Calculated properties

Calculations on P63/mmc Mo2GaC(0001) on P21/c La2Si2O7(001) with r2SCAN+rVV10 yield a shortest interatomic distance across the interface of 2.07 Å and a dipole-induced potential shift at the interface of 1.41 eV.
With GGA-PBEsol, we obtain for Sb2Se3 (P21/m) a bulk elastic modulus of 26 GPa. As measured, Sb2Se3 (Pnma) has a bulk modulus of 30 GPa (powder, pressure-volume equation of state).
Calculations on a-Ti50Zr50 (at.%) with r²SCAN (remark: a learned potential made the glass; not converged) yield a S(300 K) of 1.8 μV K⁻¹.
Calculations on PtAu15 (P-6m2, hexagonal) with EAM (force field) yield an isotropic shear modulus μ (Hill approximation) of 28.63 GPa, a Young's modulus (Voigt–Reuss–Hill average) of 81.21 GPa, an elastic tensor component C11 of 211.8 GPa, an elastic tensor component C12 of 155.2 GPa, an elastic tensor component C13 of 131.8 GPa and an elastic tensor component C33 of 230.5 GPa.
With r2SCAN+rVV10, we obtain for ScP2S6 (R3, rhombohedral) (for T = 300 K) a phonon frequency below which 50% of the heat is carried of 41 cm-1 and a phonon frequency below which 90% of the heat is carried of 84 cm-1.
Calculations on ScMnCoGe2 (I-4m2, tetragonal) with r²SCAN yield an occupation n_3d per Sc atom of 1.9, an occupied Sc 3d band center relative to the Fermi level of -2.02 eV, an occupation n_3d per Mn atom of 5.8, an occupied Mn 3d band center relative to the Fermi level of -2.75 eV, an occupation n_3d per Co atom of 7.9 and an occupied Co 3d band center relative to the Fermi level of -1.93 eV.
Calculations on SrCu2Al3 (Cmcm) with r²SCAN yield an occupation n_3d per Cu atom of 9.7, an occupied Cu 3d band center relative to the Fermi level of -3.84 eV, an occupation n_3p per Al atom of 2.7 and an occupied Al 3p band center relative to the Fermi level of -3.10 eV.
Calculations on Hf3O3N2 (Cmcm, orthorhombic) with r²SCAN yield a gravimetric heat capacity at constant volume (298 K) of 0.245 J/g·K.
Calculations on Zr5Ge4 (P63/mcm, hexagonal) with r²SCAN yield a D(E_F) of 0.42 per eV per atom.
Calculations on MnCoAs2 (P-3m1, trigonal) with r²SCAN yield a ρ × λ (worst axis) of 18.5 ×10⁻¹⁶ Ω m² and a spin polarisation of the current of 65 %.
With r²SCAN, we obtain for LaIr2AlB (Cmcm) a cell volume per atom of 17 Å³/atom.
With HISS, we obtain for substitutional Te on the P site (8-fold site) in Zr3Pd4P4 (Immm, orthorhombic) (1/12 substitution) a density of states within about 0.4 eV of the Fermi energy of 0.269 states/eV per atom.
Calculations on the CaFe2Si2(101) surface (I4/mmm, tetragonal) (terminated by Ca over Fe) with r²SCAN yield a vacuum work function of 2.3 eV.
Calculations on YbB2C (P42/mbc) with r²SCAN yield a theoretical electronic band gap of 0.0 eV.
Calculations on La2CoPd (Amm2, orthorhombic) with r²SCAN yield a magnetic moment per atom of 0.0 μ_B/atom.
With r²SCAN, we obtain for 2H-copper(I) aluminate ((10-10)-plane biaxial strain: -0.8%) a minimum optical phonon frequency ω_min at the Γ point (imaginary modes negative) of 72.56 cm-1.
Calculations on Na4Pt3O8 (R-3m, rhombohedral) with r2SCAN shifted to the HSE06 gap yield a long-wavelength refractive index of 2.13, a high-frequency dielectric constant ε_∞ of 4.55, a refractive index at 589 nm of 2.22, a birefringence in the long-wavelength limit of 0.232, a birefringence at 589 nm of 0.262 and an Abbe's number of 18.
Calculations on CuAu(101) in contact with C-terminated WC(0001) with r2SCAN+rVV10 yield an ideal work of separation (W_sep) of 3.39 J/m2, an adhesion energy W_ad (capped at twice the metal's surface energy) of 2.81 J/m2, a Young's contact angle of 0 degrees and an interlayer distance at the interface of 1.58 Å.
Calculations on ScCuSe2 (C2/m) with HSE yield a theoretical electronic band gap of 1.6 eV.
With r²SCAN, we obtain for 6H-perovskite Ba3ZrIr2O9 a phonon band centre of 307 cm-1, a Debye temperature Θ_D based on the mean phonon frequency ⟨ω⟩ of 590 K, a largest frequency gap in the phonon band structure of 89 cm-1, a zero-point vibrational energy (ZPVE) of 57.2 meV per atom and a gravimetric heat capacity at constant volume (298 K) of 0.293 J/g·K.
Calculations on Mg3Hf4Zr2 (P-1) (at 2 GPa) with HISS yield a cell volume per atom of 23 Å³/atom.
Calculations on YBiSe3 (R3m, rhombohedral) (for T = 300 K) with r2SCAN+rVV10 yield a phonon frequency below which 50% of the heat is carried of 33 cm-1 and a phonon frequency below which 90% of the heat is carried of 88 cm-1.
With r²SCAN, we obtain for VNiSb (P4/nmm, tetragonal) an average atomic basin volume of vanadium from Bader analysis of 11.1 Å3, an average atomic basin volume of nickel from Bader analysis of 13.8 Å3 and an average atomic basin volume of antimony from Bader analysis of 21.8 Å3.
Calculations on RbLaSi(CN2)4 (I-4, tetragonal) with r²SCAN (remark: elastically unstable) yield a calculated density of 2.75 g/cm^3.
With r²SCAN, we obtain for NbMoAl6 (P4/mmm) a D(E_F) of 0.11 per eV per atom.
Calculations on FeSi-type OsSi (P213) with HSE06, corrected for spin-orbit coupling yield a theoretical smallest direct band-gap energy E_g,dir of 0.83 eV. Experimentally, OsSi (P213) has a band gap of 0.34 eV (direct).
Calculations on the (10-11) surface of PrNi3 (R-3m) with r²SCAN yield a vacuum work function of 2.9 eV.
Calculations on CsAlTe3 (P21/c) with r2SCAN+SOC yield a valence-band spin splitting of 0.00 meV, a linear spin-splitting coefficient for holes of 0.00 eV Å, a conduction band spin-splitting energy of 0.00 meV and a conduction band spin splitting parameter α_c of 0.00 eV Å.
With GGA-PBEsol, we obtain for SrGa3Si (I4mm) a ρλ along the c-axis of 52.93 10⁻¹⁶ Ω m², a ν_H of 0.273, a polycrystalline longitudinal sound velocity of 4.463 km s⁻¹, a transverse sound velocity v_t of the polycrystalline aggregate of 2.494 km s⁻¹ and a Debye temperature (elastic) of 303.0 K.
Calculations on CaHf4N6 (Cmcm, orthorhombic) with r²SCAN yield a modulus of rigidity (G) of 117 GPa, a Young's modulus of 292 GPa, a transverse contraction ratio of 0.25, a calculated density of 10 g/cm^3, a bulk modulus under hydrostatic loading of 193 GPa and a universal elastic anisotropy index of 0.47.
Calculations on substitutional O on the N site in Y2ScN3 (P-3m1, trigonal) (Wyckoff site 1b, x = 0, y = 0, z = 0.5) with HSE (remark: further charges may be stable) yield a trap level E_t − E_v (+1/0) of 0.99 eV and a trap depth E_c − E_t (+1/0) of 0.00 eV.
With DFT-LDA, we obtain for ZrSHCl (R3m, rhombohedral) (remark: without LO-TO splitting) a highest Γ-point phonon frequency of 1418 cm-1.